## K3MoAsF5 (P-1)
r²SCAN+U results
density ρ: 3.24 g/cm3
formation energy ΔEcp relative to the most competing phases: 92 meV/atom

## tetragonal Sr2FeO3Cl (#129)
DFT-PBE results
magnetization M: 0.00 μB per atom

## CuGaO2, doped with 10^19.5 cm⁻³ Mg, grown at 800 °C with anion share 0.5 and copper share 1
HSE06 with PBEsol spin-orbit and vibrational shifts results
acceptor binding energy: 0.452 eV

## beta-InSe (P63/mmc), sheet, 2 layers
MACE-MPA-0+D3(BJ) (machine-learned potential) results
energy of cleavage: 0.29 J/m^2

## trigonal ordered Mg0.5Zn0.5O (#156), neutral point defect Mg_Zn, 36-atom supercell
PBE+rVV10L results
calculated max. energy gap near EF: 1.901 eV
calculated HOMO-LUMO gap: 1.901 eV
experiment: Mg0.5Zn0.5O (alloy): band gap = 4.5 eV (film, metastable solid solution)

## tetragonal KNi2S2 (#139)
r²SCAN+rVV10 results
density ρ: 4.15 g/cm3
formation energy ΔEcp relative to the most competing phases: 32 meV/atom
energy of cohesion: 4.13 eV/atom
DOS(EF): 0.58 per eV per atom

## CaZn2N2 (P-3m1)
DFT-r2SCAN results
ΔEf: -0.53 eV/atom

## rhombohedral Hf2Zr2C3 (#160), neutral point defect V_Hf (site 1 of 2), 28 atoms per supercell, pure elements as reference
DFT-PBE results
remark: doubtful: it includes the strain energy of another functional's geometry
defect formation enthalpy ΔHf: 7.77 eV

## tetragonal Ba10Te8I9Cl3 (#75)
r²SCAN+rVV10 with independent particles and HSE06's gap, at long wavelengths results
IPA birefringence Δn(0) in the static limit: 0.510
static refractive index in the independent-particle approximation: 2.55

## Y2CdHg (P4/mmm)
DFT-PBEsol results
longitudinal sound speed in the polycrystalline material: 3.599 km s⁻¹
speed of sound (shear waves, polycrystal): 1.844 km s⁻¹
elastic Debye temperature θD: 210.8 K

## orthorhombic Ti3Pd2Si3 (#63)
DFT-r2SCAN results
mean atomic volume: 15.0 Å3/atom

## NiAs-type AlP (P63/mmc)
DFT-r2SCAN results
ΔEf: -0.44 eV/atom
experiment: AlP (F-43m): formation enthalpy = -39.3 kcal/mol (298 K)

## YbHfF6 (Fm-3m)
DFT-r2SCAN results
calculated minimum direct band gap: 0.18 eV

## rhombohedral Ca3(PO4)2 (#166)
r²SCAN, of the electrons alone, at long wavelengths results
refractive index (RI): 1.742
birefringence: 0.021
experiment: refractive index = 1.701 (at 589 nm, in the basal plane, immersion method); Ca3(PO4)2 (α, P21/c): size of the birefringence = 0.003

## orthorhombic UWB4 (#65)
DFT-r2SCAN results
maximum magnetic moment on an individual atom: 1.58 Bohr magnetons
Js: 0.00 T
magnitude of the spin polarisation of the Fermi-level density of states: 0.0 %
FM stabilisation energy against the most favourable competing order: -25 meV per magnetic atom

## monoclinic Sb2Se2S (#11)
DFT-PBEsol results
density ρ: 5.59 g/cm3